Calculated properties

At the HSE06+D3 level, 4H-SnSe2 [P63mc] shows a net magnetic moment of 0.00 μB per atom.
According to r2SCANh, Zn4Ge3Mo3O16 [Pmc2_1, no. 26] has a net magnetic moment of 0.00 μB per atom.
According to r2SCAN, RaSiCl6 [R-3m] has a net magnetic moment of 0.00 μB per atom.
According to r2SCAN+U, Al5CrO6(OH)6 [Cm, no. 8] (remark: the magnetic order is undecided) has a net magnetic moment of 0.12 μB per atom.
According to r2SCAN, RhOF [P2_1/c, no. 14] has a net magnetic moment of 0.00 μB per atom.
According to r2SCAN, Fe4ZnB4 [Pmmn, no. 59] has a net magnetic moment of 0.84 μB per atom.
According to r2SCAN, B2 FeCo [Pm-3m] has a net magnetic moment of 2.41 μB per atom. Experiment gives it a net moment of 2.42 μB/atom (at room temperature, by vibrating sample magnetometry, on an annealed powder).
According to r2SCAN, Gd3Pt2Au4In3 [I4/mmm] has a net magnetic moment of 0.60 μB per atom.
At the HSE06+D3 level, PdIBr [P2_1/c, no. 14] shows a net magnetic moment of 0.00 μB per atom.
According to PBE, CaSO4 [P4/nbm] has a net magnetic moment of 0.00 μB per atom.
According to PBEsol, LuCoMnSi2 [I-4m2, no. 119] (fixed PrCoMnSi2 cell) has a net magnetic moment of 0.18 μB per atom.
At the r2SCAN+rVV10 level, FeAlO2F2 [I4_1md, no. 109] shows a net magnetic moment of 0.00 μB per atom.
According to r2SCAN+D4, LaNbSe2Br5 [F222, no. 22] has a net magnetic moment of 0.00 μB per atom.
According to r2SCAN+rVV10, Ca3GeBr2 [Immm, no. 71] has a net magnetic moment of 0.00 μB per atom.
According to r2SCAN+D4, TiGeTeSe2 [Pnma, no. 62] has a net magnetic moment of 0.00 μB per atom.
At the r2SCAN+rVV10 level, KH2Cl3 [Imm2, no. 44] shows a net magnetic moment of 0.00 μB per atom.